{"formula": "Ir2FeSi", "sg": "P4/mmm", "xc": "DFT (r2SCAN)", "largest sphere-integrated spin magnetic moment [μB]": 3.33}
{"formula": "L10 FeNi", "sg": "P4/mmm", "xc": "DFT (r2SCAN)", "per-axis rms displacement of Fe atoms from equilibrium at 0 K [Å]": 0.041, "per-axis rms displacement of Ni atoms from equilibrium at 0 K [Å]": 0.040}
{"formula": "rock-salt cerium monosulfide", "experimental value": "bulk modulus 82 GPa", "xc": "DFT (r2SCAN)", "bulk modulus B [GPa]": 75}
{"formula": "Ti2V3Cr", "sg": "R-3m", "xc": "MACE-MPA-0 (machine-learned potential)", "remark": "doubtful: it relaxed to a cell whose proportions differ from the given one's by over 8%", "lowest ω_opt(Γ) (< 0 if imaginary) [cm^-1]": 137.2}
{"formula": "MnNi7", "sg": "Fm-3m", "xc": "r2SCAN+rVV10", "ΔEf [eV atom⁻¹]": -0.1}
{"formula": "AgMn2GaTe4", "sg": "I-42m", "xc": "hybrid DFT (HSE06)", "remark": "not the ground state", "computed bandgap energy [eV]": 1.2}
{"formula": "Rh2NiGa", "sg": "P4/mmm", "xc": "DFT (r2SCAN)", "interband imaginary permittivity ε″ at 3 eV": 15, "interband imaginary permittivity ε″ at 5 eV": 5.9}
{"formula": "TaMoIr6", "sg": "P4/mmm", "xc": "DFT (r2SCAN)", "avg. Bader vol. (Ta) [Å3]": 11.2, "avg. Bader vol. (Mo) [Å3]": 11.6, "avg. Bader vol. (Ir) [Å3]": 15.7}